## V2GaC (P63/mmc, 8 atoms per cell, 295 K, powder XRD)
Lab-measured results
cell volume: 96.19 Å³

## Pr3Co29Si4B10 (P4/nmm, Z = 2, diffraction)
Lab-measured results
cell volume: 997.9 Å³

## KAlSiO4 (kalsilite, P63, Z = 2)
Lab-measured results
cell volume: 200.5 Å³

## Mg12Nd (β bct, I4/mmm, 26 atoms per cell, precipitate in Mg alloy)
Lab-measured results
cell volume: 629.1 Å³

## Al4CN3O (Cmc21, Z = 4, 293 K, diffraction)
Lab-measured results
cell volume: 445.4 Å³

## SmAsS (Pnma, Z = 4, single crystal, single-crystal XRD)
Lab-measured results
cell volume: 257.7 Å³

## AgSbH6C4N2F6 (P21/c, Z = 2, 100 K, diffraction)
Lab-measured results
cell volume: 516.1 Å³

## MnO2 (pyrolusite, P42/mnm, 6 atoms per cell)
Lab-measured results
cell volume: 55.56 Å³

## KAs4IO6 (P6/mmm, 12 atoms per cell, diffraction)
Lab-measured results
cell volume: 220.2 Å³

## Ba5Ta2Nb2O15 (alloy, P-3m1, 24 atoms per cell, powder XRD)
Lab-measured results
cell volume: 342.3 Å³

## TbSi2Ru2 (I4/mmm, 10 atoms per cell, diffraction)
Lab-measured results
cell volume: 162.2 Å³

## NaBrO3 (P213, Z = 4)
Lab-measured results
cell volume: 301.6 Å³

## CuAu3 (Pm-3m, Z = 1, diffraction)
Lab-measured results
cell volume: 68.3 Å³

## KB6 (cubic, Pm-3m, 7 atoms per cell)
Lab-measured results
cell volume: 75.85 Å³

## ZrSiO4 (I41/amd, Z = 4, diffraction)
Lab-measured results
cell volume: 256.1 Å³

## H10C4NClF2 (P21/c, Z = 4, 293 K, diffraction)
Lab-measured results
cell volume: 670.3 Å³